Computed values

Crystal  Symmetry  experimental value  Functional  V/N [Å³ per atom]
Ti2MnPt2CuGa2  P-4m2, #115  -  DFT (r2SCAN)  14.5
CuHgPCl  C2/m  -  r2SCAN+rVV10  22.1
In3Ga2As5  R3m, #160  -  DFT (PBEsol)  26.0
CuVO3  Im-3, #204  -  DFT (r2SCAN)  9.4
Ni2AlSi2  P-3m1  -  hybrid DFT (HSE06)  12.5
M'-type lutetium tantalate  -  volume = 11.92 Å³/atom (diffraction)  DFT (LDA)  11.4
MnBe12  I4/mmm, #139  -  DFT (r2SCAN)  8.2
VFe4AlSi2  R3m  -  DFT (r2SCAN)  10.7